First-principles data

With r²SCAN, we obtain for Zn₃Mn₃O₈ [C2/m] a cell volume per atom of 10 Å³/atom.

With r2SCAN+rVV10, we obtain for VTeI [P2₁/m] a cell volume per atom of 29 Å³/atom.

Calculations on Au₂TiF₆ [P3̄1m] with MS2 yield a cell volume per atom of 14 Å³/atom.

With r2SCAN+rVV10, we obtain for C₁₄H₁₂Cl₆Si₂ [P1̄] a cell volume per atom of 13 Å³/atom. Experiment gives it a volume of 13.78 Å³/atom (293 K, diffraction).

With r²SCAN, we obtain for Cu3InO6 [Cmmm] a cell volume per atom of 10 Å³/atom.

Calculations on CsUNpO6 [Imma] with r2SCAN+U yield a cell volume per atom of 19 Å³/atom.

With r2SCAN+D3(BJ), we obtain for C₅H₁₃Cl₃N₂Zn [P2₁] a cell volume per atom of 11 Å³/atom. Measurements on it find a volume of 11.21 Å³/atom (293 K, diffraction).

With r²SCAN, we obtain for Y2RhSe [Cmcm] a cell volume per atom of 23 Å³/atom.

Calculations on PrRh₂Ge₂ [I4/mmm] with r²SCAN yield a cell volume per atom of 18 Å³/atom. In experiments on it, the volume is 17.95 Å³/atom (diffraction).

With r2SCAN+rVV10, we obtain for MoO2F2 [Cmcm] a cell volume per atom of 13 Å³/atom.

Calculations on BeGa2GeN4 [Pmn21] with HSE yield a cell volume per atom of 10 Å³/atom.

With r2SCAN+U, we obtain for Mn2SnO4 [Imma] a cell volume per atom of 13 Å³/atom.

Calculations on LaCo₂Ga₂ [Fmmm] with r²SCAN yield a cell volume per atom of 17 Å³/atom.

Calculations on MgPd₅Au₆ [Cmmm] with r²SCAN yield a cell volume per atom of 16 Å³/atom.

With r²SCAN, we obtain for Ag₅IF₄ [C2/m] a cell volume per atom of 17 Å³/atom.

Calculations on PtWCl₆ [C2/m] with r²SCAN yield a cell volume per atom of 26 Å³/atom.

With r²SCAN, we obtain for CeP₂ (cerium diphosphide) [P2₁/c] a cell volume per atom of 22 Å³/atom.

With HSE06+D3(BJ), we obtain for Nb2TiSnS8 [P-1] (+1.5% uniaxial strain along [001]) a cell volume per atom of 20 Å³/atom.

Calculations on Ca₄DyO₅ [P6₃/mmc] with r²SCAN yield a cell volume per atom of 14 Å³/atom.

Calculations on Tl3Tb2HoSe6 [C2/m] with r2SCAN+rVV10 yield a cell volume per atom of 28 Å³/atom.

Calculations on CaCdAlSiAs [P3m1] with r²SCAN yield a cell volume per atom of 23 Å³/atom.

With r²SCAN, we obtain for In₃₂C [Pm3̄m] (spin polarization neglected) a cell volume per atom of 26 Å³/atom.

With GGA-PBEsol, we obtain for Hf3TiO8 [Pmmm] (at 1.5 GPa) a cell volume per atom of 10 Å³/atom.

With r²SCAN, we obtain for Zr₃N [Cmcm] a cell volume per atom of 19 Å³/atom.

Calculations on ordered Sr₀.₅Ca₀.₅AuGa [P3̄m1] (-0.75% axial strain in the [11̄00] direction) with SevenNet-0 (machine-learned potential) yield a cell volume per atom of 24 Å³/atom.

With DFT-LDA, we obtain for Rb2Mg2AsBi [P4mm] a cell volume per atom of 30 Å³/atom.

With r2SCAN+U, we obtain for Ra₄CeMn₃O₁₂ [R3̄m] a cell volume per atom of 15 Å³/atom.

With r²SCAN, we obtain for NiRhPt₁₄ [Amm2] a cell volume per atom of 15 Å³/atom.

Calculations on Ba₂InTeSe₅ [Cmc2₁] with r2SCAN+rVV10 yield a cell volume per atom of 30 Å³/atom.

Calculations on Gd₂Ru₃Ge₅ [Ibam] with r²SCAN yield a cell volume per atom of 18 Å³/atom.

With PET-MAD-S 1.6 (machine-learned potential), we obtain for V4AlInC2 [P-3m1] (2 + 2 superlattice) a cell volume per atom of 13 Å³/atom.

Calculations on RaCd2Sb2 [P-3m1] (at 2 GPa) with r2SCAN-L yield a cell volume per atom of 33 Å³/atom.